DFT results

r2SCAN+rVV10 gives AlAuSe₂ (I-42d) an atomic volume of 23.9 Å3/atom.
DFT (r2SCAN) predicts that CuRuO3 (P21/c) has an atomic volume of 10.6 Å3/atom.
DFT (r2SCAN) predicts that CoV₁₅ (Cmmm) has an atomic volume of 13.0 Å3/atom.
DFT (r2SCAN) predicts that Fe₁₇Th₂ (R-3m) has an atomic volume of 14.1 Å3/atom. As measured, it has a volume of 13.95 Å³/atom (diffraction).